[DFT-r2SCAN] Cr2C (Pnnm): largest atomic moment = 1.89 μB, magnetisation = 0.00 T, size of the spin polarisation at Fermi level = 0.00 %, lead of parallel spins over the best other order = -76 meV per magnetic atom
[DFT-r2SCAN] orthorhombic CaSc2O4 (Pnma, No. 62): hole mass (harmonic mean over directions) = 1.703 m_e
[r²SCAN+rVV10] monoclinic Rb3CmP2S8 (P21, No. 4): mean Bader basin volume (Rb) = 27.7 Å³, mean Bader basin volume (Cm) = 19.3 Å³, mean Bader basin volume (P) = 9.8 Å³, mean Bader basin volume (S) = 31.0 Å³
[PET-OMat-S (machine-learned potential)] monoclinic CuAgCdGeS2Se2 (C2, No. 5): energy of mixing from Cu2CdGeS2Se2 and Ag2CdGeS2Se2 in the Fmm2 structure = 1.364 meV/atom
[SCAN+rVV10] triclinic LiAlMo2O8 (P-1, No. 2), vanadium substitutional on Mo (site 1 of 2), 1 in 8 (remark: doubtful: it includes the strain energy of another functional's geometry): substitution energy = 0.9 eV
[r²SCAN+rVV10 shifted to the HSE06 gap] cubic Cs2CdSnBr6 (Fm-3m, No. 225): refractive index at long wavelengths = 2.09, electronic permittivity = 4.36, refractive index at 589 nm = 2.31, onset of direct absorption at 1 per μm = 2.71 eV, computed onset above band gap = 0.88 eV, onset of direct absorption at 10 per μm = 2.71 eV
[DFT-r2SCAN] orthorhombic SrCa2Ga2Si2 (Immm, No. 71): computed band gap = 0.0 eV
[DFT-r2SCAN] hexagonal Hf2SnB (P63/mmc, No. 194): electrons per atom (filled shells, Hf 5d) = 2.9, band centre from the Fermi level (filled shells, Hf 5d) = -2.21 eV, electrons per atom (filled shells, Sn 5s) = 1.4, band centre from the Fermi level (filled shells, Sn 5s) = -7.29 eV, electrons per atom (filled shells, Sn 5p) = 2.8, band centre from the Fermi level (filled shells, Sn 5p) = -2.61 eV
[r²SCAN+rVV10] 1T'-MoTe2: bulk modulus = 40 GPa [measured: bulk modulus = 24 GPa (1T' monoclinic, high-pressure XRD equation of state)]
[DFT-r2SCAN] orthorhombic LaYO3 (Pnma, No. 62): percent change of axes for 1 percent of volume (a) = 0.25, percent change of axes for 1 percent of volume (b) = 0.47, percent change of axes for 1 percent of volume (c) = 0.28
[r²SCAN with HSE06 band edges] monoclinic Bi3InMo2O12 (C2/c, No. 15), point defect Sn_Bi, site 4e at 0 0.16 0.25, in the growth that favours it most: formation energy with Fermi level at valence band top (charge +1) = -0.20 eV, formation energy with Fermi level at valence band top (charge 0) = 1.67 eV, formation energy with Fermi level at valence band top (charge -1) = 3.61 eV
[DFT-r2SCAN] Sc5S7 (C2/m): electrons per atom (filled shells, Sc 3d) = 1.7, electrons per atom (filled shells, S 3p) = 4.8, band centre from the Fermi level (filled shells, S 3p) = -4.33 eV
[DFT-r2SCAN] monoclinic Y2Sc4Al3N3 (C2/c, No. 15): electrons per atom (filled shells, N 2p) = 4.2, band centre from the Fermi level (filled shells, N 2p) = -3.89 eV
[DFT-PBEsol] tetragonal YHfTaO6 (P42nm, No. 102): hole mass (harmonic mean over directions) = 2.375 m_e, shear modulus (Hill average) = 88.94 GPa, Young's modulus (Hill average) = 232.9 GPa, elastic constant C11 = 254.1 GPa, elastic constant C12 = 181.6 GPa
[r²SCAN+rVV10] KRe2O4F7 (P2/c): quadrupole coupling size (Re) = 1566 MHz, highest NQR line (Re) = 464 MHz
[DFT-r2SCAN] cubic SrLaAuIn (F-43m, No. 216): elastic constant (C11) = 59.1 GPa, elastic constant (C12) = 42.7 GPa, elastic constant (C44) = 23.5 GPa